With HSE06+D3, we obtain for In$_{16}$S$_{48}$Sc$_{15}$Ti [P1] a calculated band gap of 2.24 eV.
With r2SCAN+U+rVV10, we obtain for Br$_{6}$Cs$_{2}$LiMo [Fm-3m] a calculated band gap of 2.81 eV.
Calculations on hexagonal SrSiTeO$_{6}$ [P-6c2, #188] (constrained to the BaSiTeO$_{6}$ lattice) with DD-r2SCANH yield a calculated band gap of 6.91 eV.
With HSE06, we obtain for NbO$_{5}$Te [P1] a calculated band gap of 3.35 eV.
Calculations on La$_{3}$Nb$_{8}$O$_{24}$ [C2/m] with r2SCAN yield a calculated band gap of 0.00 eV.
Calculations on Cs2ZnSnTe4 [I-42m] with HSE06 yield a calculated band gap of 1.70 eV.
Calculations on TiNi6Sn [P4/mmm] with r2SCAN yield a calculated band gap of 0.00 eV.
Calculations on AlFeNa$_{2}$O$_{12}$Si$_{4}$ [C2] with HSE06 yield a calculated band gap of 4.33 eV.
Calculations on AsCu$_{3}$F$_{12}$Tl$_{2}$ [R-3m] with HSE06 yield a calculated band gap of 0.00 eV.
With HSE06, we obtain for YAB (Al$_{3}$B$_{4}$O$_{12}$Y) [R32] a calculated band gap of 7.40 eV. When it is measured, the optical gap is 7.29 eV (vacuum-ultraviolet transmission cutoff).
Calculations on CaCl$_{2}$I$_{2}$Pb [P-1] with DD-PBE0 yield a calculated band gap of 4.65 eV.
With HISS, we obtain for AsGa$_{5}$P$_{4}$ [R3m] (using the Ga$_{5}$P$_{4}$Sb cell parameters) a calculated band gap of 2.33 eV. In experiments on unstrained AsGa5P4 (alloy, F-43m), the band gap is 2.2 eV (300 K).
With an optimally tuned hybrid with spin-orbit coupling, we obtain for AgAlHg$_{2}$Se$_{4}$ [I-42m] a calculated band gap of 1.16 eV.
Calculations on Br$_{5}$LaRa [C2/c] with HSE06 yield a calculated band gap of 4.52 eV.
With HISS+SOC, we obtain for N$_{3}$Ta$_{2}$Zr [P-62c] a calculated band gap of 0.00 eV.
With PBEsol, we obtain for AlAs$_{2}$Ga$_{3}$P$_{2}$ [Cm] a calculated band gap of 1.17 eV.
Calculations on F$_{6}$ScU [Fm-3m] with HSE06 yield a calculated band gap of 2.51 eV.
Calculations on LaHS2 [P21/m] (-3% uniaxial strain along [100]) with PBEsol yield a calculated band gap of 2.18 eV.
With r2SCAN, we obtain for Ni9GeIr4Te25 [P3] a calculated band gap of 0.00 eV.
Calculations on CuNi$_{3}$Pt$_{12}$ [P4/mmm] with r2SCAN yield a calculated band gap of 0.00 eV.
With r2SCAN, we obtain for KO$_{8}$Os$_{2}$Tl [C2/m] a calculated band gap of 0.51 eV.
Calculations on BaCa$_{3}$S$_{4}$ [Cmmm] with DD-RSH-CAM yield a calculated band gap of 3.83 eV.
Calculations on rhombohedral KNbO$_{3}$ [R3m] (under biaxial strain of -0.5% in the (10-10) plane) with vdW-DF yield a calculated band gap of 2.31 eV.
Calculations on Se$_{4}$TeZn$_{5}$ [R3m] with GW (G₀W₀@r2SCAN) yield a calculated band gap of 1.74 eV.